We ran PBE on Y2(CN2)3 in C2/m and found that its volume is 13.0 Å³ per atom. We ran PBE+D3(BJ) on tetragonal magnesium fluoride (6 GPa) and found that its electron effective mass is 0.53 electron masses. When Ba2Cu2Ga in P-3m1, #164 is calculated with isotropic Eliashberg theory in PBEsol, the superconducting temperature by isotropic Eliashberg theory is 2.0 K. We ran SevenNet-0+D3(BJ) (machine-learned potential) on LaSi2TaO8 in I-4m2, #119 and found that its bulk modulus is 191 GPa. When Rb2Pd(NO2)2Cl2 in Cmce, #64 is calculated with HSE06, the calculated band gap is 3.60 eV. We ran LDA on Sb substituting for Si in SiSn in R-3m (1 in 14) and found that its density of states within about 0.4 eV of the Fermi level is 0.255 states/eV per atom. We ran r²SCAN on Ir3BeB2 in P63/mmc and found that its formation energy is -0.26 eV per atom. Measurements on unstrained SiC (P63mc) find a volume of 10.34 Å³/atom (diffraction). We ran PBE+D3(BJ) on 2H-silicon carbide ((10-10)-plane biaxial strain: -2.25%) and found that its volume is 9.9 Å³ per atom. We ran PBEsol on CsCl-type YCu (remark: doubtful) and found that its electron-phonon coupling constant λ is 0.379. We ran r²SCAN on LaPt2Be3 in P6/mmm, #191 and found that its magnetic moment is 0.00 μB per atom. We ran r²SCAN on La3Sb in Pm-3m, #221 and found that its formation energy is -0.72 eV per atom. We ran PBEsol on SrCdSi in P-6m2 and found that its lowest optical phonon at the zone centre (negative if imaginary) is 93.63 cm⁻¹, its resistivity from phonons at 300 K (in the basal plane) is 51.85 μΩ cm, its resistivity from phonons at 300 K (along c) is 82.82 μΩ cm, its electron-phonon coupling constant λ is 0.453 and its electrons' mean free path at 300 K is 4.919 nm. When Li2CeBr6 in P-31m, #162 is calculated with r²SCAN+rVV10, the formation energy is -1.75 eV per atom. When lutetium chromite in R3c, #161 (double counting: following, kelvin: 600) is calculated with PBEsol+DMFT at 600 K, the magnetic ions' share of the states at the poorer edge of the gap by DMFT, taken as 0 if there is no gap or a wide band sets it is 79 % and the mean lasting moment of the Cr atoms by DMFT is 2.9 μB. When PbCdO2 in P4mm, #99 is calculated with HSE06@PBE, the calculated band gap is 2.51 eV. When LiMg2InTe4 in Pc is calculated with r²SCAN+rVV10, the formation energy is -0.88 eV per atom.